Simulation summary

HfTiNbAu (space group No. 99) by DFT (r2SCAN) -> L* 79, redness (a*) 2, b* coordinate in CIELAB colour space 5, C*_ab 5
SrIrF6 (space group No. 148) by hybrid DFT (HSE06) -> computed direct gap E_g^dir 2.18 eV, computed band gap with SOC 1.98 eV
tetragonal CaSi2, substitutional lanthanum impurity at the calcium site (LaCa), on 1 of 10 sublattice sites by PET-MAD-S 1.6 (machine-learned potential) -> substitution energy E_sub -1.0 eV
P21/m TiS3(101) on R-3m CdCN2(01-12) by r²SCAN+rVV10 with HSE06 band edges -> VBM of TiS3 relative to CdCN2 -0.35 eV, CBM of TiS3 relative to CdCN2 -2.86 eV
SrCuAg (space group No. 187) by rSCAN (remark: doubtful) -> avg. Fermi velocity v_F 7.051 10⁵ m/s
CsRbInSb2 (space group No. 62) by Slack's formula on r²SCAN+rVV10's elastic constants -> lattice thermal conductivity at 300 K from the Slack model 0.1 W/mK
Ba3LaInS6 (space group No. 167) by r²SCAN+rVV10 -> electric field gradient (EFG) V_zz at sulfur nuclei 5.38 ×10²¹ V/m², EFG asymmetry (S) 0.23, absolute value of eQV_zz/h at the sulfur nucleus 9.02 MHz, highest pure quadrupole resonance frequency of sulfur 4.55 MHz
Rb2WI2Br4 (space group No. 139) by hybrid DFT (HSE06) -> computed VBM–CBM gap 1.2 eV
La3AuSnSe7 (space group No. 173) by r²SCAN+rVV10 -> m_e* 0.82 m_e
CrVO4-type InPO4 by DFT (r2SCAN) -> crystal density 4.745 g/cm³, average distance from each atom to its closest neighbor 1.628 Å, length of lattice vector a 6.588 Å, b 6.952 Å, unit-cell parameter c 6.412 Å, mean distance d_avg of the 8 nearest atoms from the In site 2.419 Å; vs measured: density = 4.9 g/cm³, a = 5.321, b = 8.01, c = 6.795 Å (powder, X-ray diffraction, on the paper's own axes)
Co2Ni3 (space group No. 71) by PBEsol+DMFT -> largest paramagnetic-state d-shell local moment at long times 1.095 μB, max. instantaneous d moment 1.693 μB, m*/m_band 2.504
Ba2SnSbP (space group No. 11), valence-band holes by r²SCAN with spin–orbit coupling (remark: The undoped crystal's own electrons and holes change the coefficient by 10 μV/K or more up to 10¹⁹ per cm³ at 300 K, up to 10²⁰ at 600 K and up to 10²⁰ at 900 K, and the second set's often at heavier doping and lower temperature too. Those values, of which some even have their sign reversed, hang on the gap, and on giving electrons and holes the same relaxation time. r2SCAN usually makes a gap too narrow. HSE06 gives these bands a gap of 0.23 eV) -> highest power factor normalised by the relaxation time at 300 K 7.2 ×10¹⁰ W/(m K² s), highest power factor normalised by the relaxation time at 600 K 12 ×10¹⁰ W/(m K² s), highest power factor normalised by the relaxation time at 900 K 13 ×10¹⁰ W/(m K² s)
TiCo2 (space group No. 141) by SOGGA -> magnetic moment 0.1 μ_B/atom
LaMg16Al12 (space group No. 217) by DFT (r2SCAN) -> L* 91, redness (a*) 0.00, b* coordinate in CIELAB colour space 0.00, C*_ab 0.00
HfNi5P2 (space group No. 71) by DFT (r2SCAN) -> real part of the dielectric constant at a wavelength of 633 nm -1.5, imaginary part of the relative permittivity at 633 nm 17
MnCo2B4 (space group No. 71), +−+− spin arrangement by DFT (r2SCAN) (remark: doubtful) -> energy difference ΔE with respect to the FM-initialised solution 16.78 meV per Mn atom
TaNi6Cd (space group P4/mmm) by DFT (PBEsol) -> average DOS within approximately ±0.2 eV of the Fermi level 0.843 states/eV per atom
A15 Mo3Os (space group Pm-3n) by DFT (r2SCAN) -> electric field gradient (EFG) V_zz at molybdenum nuclei 2.76 ×10²¹ V/m², EFG asymmetry (Mo) 0.00, absolute value of eQV_zz/h at the molybdenum nucleus 1.47 MHz, highest pure quadrupole resonance frequency of molybdenum 0.440 MHz, electric field gradient (EFG) V_zz at osmium nuclei 0.00 ×10²¹ V/m²
VFe3B4 (space group No. 115) by DFT (r2SCAN) -> K_0 239 GPa
Sb2Po2S (space group No. 166) by r²SCAN+rVV10 -> Sb 5s PDOS at E_F (states/eV/Sb atom) 0.00, Sb 5p PDOS at E_F (states/eV/Sb atom) 0.001, Po 6p PDOS at E_F (states/eV/Po atom) 0.001, S 3p PDOS at E_F (states/eV/S atom) 0.001
PaCl4F (space group No. 87) by r²SCAN+rVV10 -> E_above_hull 23 meV atom⁻¹, cohesive energy of the solid 4.68 eV/atom, crystal density 3.91 g/cm³, formation energy per atom including spin-orbit coupling -2.525 eV/atom
SiSeS (space group No. 46), valence-band holes by HSE06 with spin–orbit coupling -> Seebeck coefficient (1e+18 cm⁻³ doping, 600 K) 712 μV K⁻¹, Seebeck coefficient (1e+19 cm⁻³ doping, 600 K) 514 μV K⁻¹, Seebeck coefficient (1e+20 cm⁻³ doping, 600 K) 316 μV K⁻¹, Seebeck coefficient (1e+21 cm⁻³ doping, 600 K) 124 μV K⁻¹
K2TeS3 (space group No. 14), CB electrons by r²SCAN with spin–orbit coupling -> Seebeck coefficient (1e+18 cm⁻³ doping, 300 K) -625 μV K⁻¹, Seebeck coefficient (1e+19 cm⁻³ doping, 300 K) -427 μV K⁻¹, Seebeck coefficient (1e+20 cm⁻³ doping, 300 K) -228 μV K⁻¹, Seebeck coefficient (1e+21 cm⁻³ doping, 300 K) -29 μV K⁻¹
Sr2SnI6 (space group C2/m) by r²SCAN+rVV10 -> E_above_hull 12 meV atom⁻¹, cohesive energy of the solid 3.24 eV/atom, crystal density 4.43 g/cm³, formation energy per atom including spin-orbit coupling -1.439 eV/atom